C8H19AlCl2N2 (space group #4) by r²SCAN+rVV10 => K/G 1.85, longitudinal speed of sound 3.43 km s⁻¹, shear sound velocity 1.92 km s⁻¹, average sound speed v_avg 2.14 km s⁻¹, θD 303 K, minimum phonon thermal conductivity 0.91 W/(m K)
CrBi3O7 (space group #20) by r²SCAN+U => K/G 2.07, longitudinal speed of sound 5.05 km s⁻¹, shear sound velocity 2.74 km s⁻¹, average sound speed v_avg 3.05 km s⁻¹, θD 382 K, minimum phonon thermal conductivity 1.0 W/(m K)
U3CaK4O12 (space group #229) by r²SCAN => K/G 1.92, longitudinal speed of sound 5.59 km s⁻¹, shear sound velocity 3.10 km s⁻¹, average sound speed v_avg 3.45 km s⁻¹, θD 409 K, minimum phonon thermal conductivity 1.0 W/(m K)
Al7Rh (space group #225) by r²SCAN (remark: metallic, and in good metals electrons carry most of the heat) => K/G 2.68, longitudinal speed of sound 6.69 km s⁻¹, shear sound velocity 3.34 km s⁻¹, average sound speed v_avg 3.75 km s⁻¹, θD 452 K, minimum phonon thermal conductivity 1.2 W/(m K)
La3SbSe2 (space group P-3m1) by r²SCAN+rVV10 (remark: metallic, and in good metals electrons carry most of the heat) => K/G 1.89, longitudinal speed of sound 4.28 km s⁻¹, shear sound velocity 2.39 km s⁻¹, average sound speed v_avg 2.66 km s⁻¹, θD 254 K, minimum phonon thermal conductivity 0.52 W/(m K)
ZnCo3 (space group #123) by r²SCAN (remark: metallic, and in good metals electrons carry most of the heat) => K/G 2.03, longitudinal speed of sound 5.78 km s⁻¹, shear sound velocity 3.15 km s⁻¹, average sound speed v_avg 3.52 km s⁻¹, θD 465 K, minimum phonon thermal conductivity 1.3 W/(m K)
Bi6VO16P2 (space group #5) by r²SCAN+U => K/G 1.60, longitudinal speed of sound 3.79 km s⁻¹, shear sound velocity 2.22 km s⁻¹, average sound speed v_avg 2.46 km s⁻¹, θD 307 K, minimum phonon thermal conductivity 0.80 W/(m K)
ZrIrAl (space group P-62m) by r²SCAN (remark: metallic, and in good metals electrons carry most of the heat) => K/G 3.71, longitudinal speed of sound 4.93 km s⁻¹, shear sound velocity 2.19 km s⁻¹, average sound speed v_avg 2.48 km s⁻¹, θD 285 K, minimum phonon thermal conductivity 0.77 W/(m K)
InCu2Ca5 (space group #140) by r²SCAN (remark: metallic, and in good metals electrons carry most of the heat) => K/G 2.07, longitudinal speed of sound 4.13 km s⁻¹, shear sound velocity 2.24 km s⁻¹, average sound speed v_avg 2.50 km s⁻¹, θD 243 K, minimum phonon thermal conductivity 0.51 W/(m K)
MgCa2 (space group #139) by r²SCAN (remark: metallic, and in good metals electrons carry most of the heat) => K/G 1.70, longitudinal speed of sound 5.00 km s⁻¹, shear sound velocity 2.87 km s⁻¹, average sound speed v_avg 3.19 km s⁻¹, θD 289 K, minimum phonon thermal conductivity 0.55 W/(m K)
chalcopyrite AgGaSe2 (space group I-42d) by r²SCAN+rVV10 => K/G 4.05, longitudinal speed of sound 3.75 km s⁻¹, shear sound velocity 1.62 km s⁻¹, average sound speed v_avg 1.82 km s⁻¹, θD 187 K, minimum phonon thermal conductivity 0.46 W/(m K); vs measured: Debye temperature 156 K (chalcopyrite)
Al2Ga2Nd (space group #139) by r²SCAN (remark: metallic, and in good metals electrons carry most of the heat) => K/G 2.63, longitudinal speed of sound 4.65 km s⁻¹, shear sound velocity 2.34 km s⁻¹, average sound speed v_avg 2.62 km s⁻¹, θD 289 K, minimum phonon thermal conductivity 0.71 W/(m K)
Fe2MoTa3 (space group #123) by r²SCAN (remark: metallic, and in good metals electrons carry most of the heat) => K/G 2.85, longitudinal speed of sound 4.85 km s⁻¹, shear sound velocity 2.37 km s⁻¹, average sound speed v_avg 2.66 km s⁻¹, θD 320 K, minimum phonon thermal conductivity 0.87 W/(m K)
LaRe2Si2 (space group Imma) by r²SCAN (remark: metallic, and in good metals electrons carry most of the heat) => K/G 1.45, longitudinal speed of sound 5.31 km s⁻¹, shear sound velocity 3.19 km s⁻¹, average sound speed v_avg 3.52 km s⁻¹, θD 396 K, minimum phonon thermal conductivity 0.93 W/(m K)
MoO3-II (space group P21/m) by r²SCAN+rVV10 => K/G 1.24, longitudinal speed of sound 5.11 km s⁻¹, shear sound velocity 3.19 km s⁻¹, average sound speed v_avg 3.51 km s⁻¹, θD 452 K, minimum phonon thermal conductivity 1.2 W/(m K); vs measured: MoO3 (Pnma): Debye temperature 340 K (calorimetric, specific heat)
KHSO5·H2O (space group #15) by r²SCAN+rVV10 => K/G 2.11, longitudinal speed of sound 4.30 km s⁻¹, shear sound velocity 2.32 km s⁻¹, average sound speed v_avg 2.59 km s⁻¹, θD 342 K, minimum phonon thermal conductivity 0.98 W/(m K)
Fe3Al (space group I4/mmm) by r²SCAN (remark: metallic, and in good metals electrons carry most of the heat) => K/G 2.66, longitudinal speed of sound 5.88 km s⁻¹, shear sound velocity 2.95 km s⁻¹, average sound speed v_avg 3.30 km s⁻¹, θD 428 K, minimum phonon thermal conductivity 1.2 W/(m K)
AlRu2La2 (space group #15) by r²SCAN (remark: metallic, and in good metals electrons carry most of the heat) => K/G 2.83, longitudinal speed of sound 4.05 km s⁻¹, shear sound velocity 1.98 km s⁻¹, average sound speed v_avg 2.23 km s⁻¹, θD 236 K, minimum phonon thermal conductivity 0.56 W/(m K)
AuAgF5 (space group #2) by r²SCAN => K/G 2.50, longitudinal speed of sound 2.83 km s⁻¹, shear sound velocity 1.45 km s⁻¹, average sound speed v_avg 1.62 km s⁻¹, θD 194 K, minimum phonon thermal conductivity 0.52 W/(m K)
NiMg14CuO16 (space group #123) by r²SCAN+U => K/G 1.37, longitudinal speed of sound 9.16 km s⁻¹, shear sound velocity 5.57 km s⁻¹, average sound speed v_avg 6.16 km s⁻¹, θD 872 K, minimum phonon thermal conductivity 2.6 W/(m K)
Sr3Mg4Ag4 (space group Immm) by r²SCAN (remark: metallic, and in good metals electrons carry most of the heat) => K/G 2.38, longitudinal speed of sound 3.62 km s⁻¹, shear sound velocity 1.88 km s⁻¹, average sound speed v_avg 2.10 km s⁻¹, θD 210 K, minimum phonon thermal conductivity 0.46 W/(m K)
Zn5CuPd4 (space group #123) by r²SCAN (remark: metallic, and in good metals electrons carry most of the heat) => K/G 3.03, longitudinal speed of sound 4.74 km s⁻¹, shear sound velocity 2.27 km s⁻¹, average sound speed v_avg 2.55 km s⁻¹, θD 318 K, minimum phonon thermal conductivity 0.90 W/(m K)
Zn2Ag4Ba3 (space group #12) by r²SCAN (remark: metallic, and in good metals electrons carry most of the heat) => K/G 2.98, longitudinal speed of sound 2.88 km s⁻¹, shear sound velocity 1.38 km s⁻¹, average sound speed v_avg 1.56 km s⁻¹, θD 150 K, minimum phonon thermal conductivity 0.33 W/(m K)
C5H4MgN2O5 (space group #4) by r²SCAN+rVV10 => K/G 2.36, longitudinal speed of sound 5.54 km s⁻¹, shear sound velocity 2.88 km s⁻¹, average sound speed v_avg 3.22 km s⁻¹, θD 449 K, minimum phonon thermal conductivity 1.4 W/(m K)
Zn5Eu (space group #191) by r²SCAN (remark: metallic, and in good metals electrons carry most of the heat) => K/G 1.69, longitudinal speed of sound 4.13 km s⁻¹, shear sound velocity 2.37 km s⁻¹, average sound speed v_avg 2.64 km s⁻¹, θD 302 K, minimum phonon thermal conductivity 0.73 W/(m K)
AuAgZr (space group #44) by r²SCAN (remark: metallic, and in good metals electrons carry most of the heat) => K/G 3.39, longitudinal speed of sound 4.02 km s⁻¹, shear sound velocity 1.85 km s⁻¹, average sound speed v_avg 2.08 km s⁻¹, θD 234 K, minimum phonon thermal conductivity 0.61 W/(m K)
La2GeI2 (space group #164) by r²SCAN+rVV10 => K/G 1.85, longitudinal speed of sound 2.80 km s⁻¹, shear sound velocity 1.57 km s⁻¹, average sound speed v_avg 1.75 km s⁻¹, θD 155 K, minimum phonon thermal conductivity 0.29 W/(m K)
Sn2PdFeTa2 (space group #122) by r²SCAN => K/G 2.21, longitudinal speed of sound 4.92 km s⁻¹, shear sound velocity 2.61 km s⁻¹, average sound speed v_avg 2.92 km s⁻¹, θD 327 K, minimum phonon thermal conductivity 0.80 W/(m K)
RhCaO3 (space group #63) by r²SCAN (remark: metallic, and in good metals electrons carry most of the heat) => K/G 2.07, longitudinal speed of sound 7.09 km s⁻¹, shear sound velocity 3.84 km s⁻¹, average sound speed v_avg 4.29 km s⁻¹, θD 573 K, minimum phonon thermal conductivity 1.7 W/(m K); vs measured: Debye temperature 524 K (calorimetric, heat capacity)
CsMgCoH6 (space group P312) by r²SCAN => K/G 2.14, longitudinal speed of sound 4.07 km s⁻¹, shear sound velocity 2.19 km s⁻¹, average sound speed v_avg 2.44 km s⁻¹, θD 307 K, minimum phonon thermal conductivity 0.84 W/(m K)
Sn4Pt3Rh (space group #10) by r²SCAN (remark: metallic, and in good metals electrons carry most of the heat) => K/G 2.95, longitudinal speed of sound 4.18 km s⁻¹, shear sound velocity 2.02 km s⁻¹, average sound speed v_avg 2.27 km s⁻¹, θD 249 K, minimum phonon thermal conductivity 0.62 W/(m K)
Pu2KF8 (space group #12) by r²SCAN (remark: metallic, and in good metals electrons carry most of the heat) => K/G 2.42, longitudinal speed of sound 3.61 km s⁻¹, shear sound velocity 1.87 km s⁻¹, average sound speed v_avg 2.09 km s⁻¹, θD 252 K, minimum phonon thermal conductivity 0.67 W/(m K)